First-principles data

Task: estimate the PET-OMat-S (machine-learned potential) result for ZrTiN (Pmn21).
Answer: min. optical phonon freq. at Γ (imag. as negative) 91.33 cm-1

Task: estimate the PBEsol result for VNbCS (R3m, rhombohedral).
Answer: min. optical phonon freq. at Γ (imag. as negative) 204.8 cm-1, phonon-limited in-plane resistivity ρ$_{ab}$ at 300 K 20.39 micro-ohm cm, phonon-limited electrical resistivity ρ$_{c}$ at 300 K 66.84 micro-ohm cm, electron-phonon interaction constant lambda 0.380 and mean free path of electrons at 300 K 4.864 nm

Q: What does PBEsol give for cassiterite (tin dioxide)?
A: The min. optical phonon freq. at Γ (imag. as negative) is 103.0 cm-1, the average κ$_{L}$ at 300 K is 38.22 W m⁻¹ K⁻¹, the κ$_{L}$ (⊥ c, 300 K) is 31.95 W m⁻¹ K⁻¹, the κ$_{L}$ along the c axis at 300 K is 50.76 W m⁻¹ K⁻¹ and the directionally averaged lattice thermal conductivity at 300 K without isotope scattering is 40.30 W m⁻¹ K⁻¹.
As measured, it has a thermal conductivity of 0.302 W/(cm K) (ceramic, 310.5 K, 98 wt% SnO2, bulk density 6.56 g/cm3), a thermal conductivity of 55 W/(m K) (rutile, in the basal plane) and a thermal conductivity of 51.4 W/(m K) (tetragonal, single crystal, along c, 298 K, laser flash).

Q: What does PBEsol give for anatase titanium dioxide?
A: The min. optical phonon freq. at Γ (imag. as negative) is 139.5 cm-1, the average κ$_{L}$ at 300 K is 9.424 W m⁻¹ K⁻¹, the κ$_{L}$ (⊥ c, 300 K) is 11.29 W m⁻¹ K⁻¹, the κ$_{L}$ along the c axis at 300 K is 5.701 W m⁻¹ K⁻¹ and the directionally averaged lattice thermal conductivity at 300 K without isotope scattering is 9.453 W m⁻¹ K⁻¹.
Experimentally, TiO2 (I41/amd) has a thermal conductivity of 13.9 W/(m K) (film, 345 nm, in the basal plane, 295 K, beam-offset time-domain thermoreflectance) and a thermal conductivity of 4.3 W/(m K) (film, 345 nm, along c, 295 K, time-domain thermoreflectance). Experimentally, TiO2 (anatase, I41/amd) has a thermal conductivity of 5.7 W/(m K) (300 nm polycrystalline sputtered film, through-thickness, electrical conductivity below 3 S/m, pulsed light heating thermoreflectance).

Q: What does PBEsol give for Rb$_{3}$Sb (rubidium antimonide) (Fm$\bar{3}$m, cubic) (on the lattice of K3Sb)?
A: The min. optical phonon freq. at Γ (imag. as negative) is 59.62 cm-1 and the n$_{e}$ − n$_{o}$ is 0.000.

Task: estimate the SevenNet-l3i5 (machine-learned potential) result for TaRuCo$_{2}$ (P4/mmm, tetragonal).
Answer: min. optical phonon freq. at Γ (imag. as negative) 66.49 cm-1

Task: estimate the r2SCAN result for ZrTi$_{2}$TaN$_{4}$ (P4mm, tetragonal).
Answer: min. optical phonon freq. at Γ (imag. as negative) 125.2 cm-1

Task: estimate the PBEsol result for delafossite copper gallium oxide (R$\bar{3}$m, rhombohedral).
Answer: min. optical phonon freq. at Γ (imag. as negative) 130.6 cm-1, average κ$_{L}$ at 300 K 27.75 W m⁻¹ K⁻¹, κ$_{L}$ (⊥ c, 300 K) 20.90 W m⁻¹ K⁻¹ and directionally averaged lattice thermal conductivity at 300 K without isotope scattering 28.25 W m⁻¹ K⁻¹